formula, source, cell volume [Å³]
"Na2Se (Fm-3m, 12 atoms per cell, diffraction)", experimental, 315.7